## gallium orthovanadate (GaVO₄) [Cmcm, #63], fixed AlVO₄ cell
DD-r²SCANH results
computed band gap: 5.76 eV

## c-elemental silicon, CB electrons
r²SCAN + spin-orbit coupling results
remark: The undoped crystal's own electrons and holes change the coefficient by 10 μV/K or more up to 10¹⁹ per cm³ at 900 K, and the second set's often at heavier doping and lower temperature too. Those values hang on the gap, and on giving electrons and holes the same relaxation time. r2SCAN usually makes a gap too narrow. HSE06 gives these bands a gap of 1.13 eV
highest power factor over relaxation time (300 K): 17 ×10¹⁰ W/(m K² s)
highest power factor over relaxation time (600 K): 59 ×10¹⁰ W/(m K² s)
highest power factor over relaxation time (900 K): 120 ×10¹⁰ W/(m K² s)

## La₃Ni₂Ga₂ [Pbcm, #57]
r2SCAN results
shear modulus: 27.3 GPa
Young's modulus: 72.0 GPa
Poisson ratio: 0.32
density: 7.14 g/cm³
hydrostatic bulk modulus: 65.6 GPa
universal anisotropy index: 0.16

## Na₂InPS₄ [I4̄2m, #121]
PET-OMat-S (machine-learned potential) results
lowest optical phonon at the zone centre (negative if imaginary): -35.10 cm⁻¹

## strontium nitride fluoride (Sr₂NF) [Fd3̄m, #227], (001) facet, 7.9 Å thick
HSE06 results
computed band gap: 1.58 eV

## Ca6As2NS [P21/c]
HSE06 results
computed band gap: 0.00 eV

## dyscrasite (Ag₃Sb) [Pmm2, #25]
r2SCAN results
unscreened plasma energy of free electrons: 6.27 eV
least unscreened plasma energy over polarisations: 5.59 eV
lowest plasmon: 10.53 eV
plasmonic quality −ε1/ε2 at 633 nm: 0.42
sunlight absorbed by an opaque piece: 31 %
daylight through a 10 nm film: 23 %

## K₅AuSb₂ [R3̄m, #166]
r²SCAN+rVV10 shifted to the HSE06 gap results
refractive index at long wavelengths: 2.55
electronic permittivity: 6.52
refractive index at 589 nm: 3.38
birefringence at long wavelengths: 0.679
birefringence at 589 nm: 1.684
onset of direct absorption at 1 per μm: 2.01 eV

## dipotassium pentafluoroaluminate (K₂AlF₅) [P4/mmm, #123]
r2SCAN results
volume: 16.1 Å³ per atom
lab value: volume 16.45 Å³/atom (diffraction)

## Pb₃Cd₂Te₅ [R3̄m, #166]
HSE06 results
computed band gap: 0.41 eV

## Ca3SiO [Pnma], holes
r²SCAN + spin-orbit coupling results
remark: The undoped crystal's own electrons and holes change the coefficient by 10 μV/K or more up to 10¹⁸ per cm³ at 600 K and up to 10¹⁹ at 900 K, and the second set's often at heavier doping and lower temperature too. Those values hang on the gap, and on giving electrons and holes the same relaxation time. r2SCAN usually makes a gap too narrow. HSE06 gives these bands a gap of 0.62 eV
Seebeck coefficient at 900 K (doping 1e+18 per cm³): 80 μV/K
Seebeck coefficient at 900 K (doping 1e+19 per cm³): 243 μV/K
Seebeck coefficient at 900 K (doping 1e+20 per cm³): 184 μV/K
Seebeck coefficient at 900 K (doping 1e+21 per cm³): 70 μV/K

## Ir5BeGa4 [P4/mmm]
r2SCAN results
unscreened plasma energy of free electrons: 5.18 eV
least unscreened plasma energy over polarisations: 4.67 eV
lowest plasmon: 21.97 eV
sunlight absorbed by an opaque piece: 46 %
daylight through a 10 nm film: 29 %
width of hyperbolic range: 0.00 eV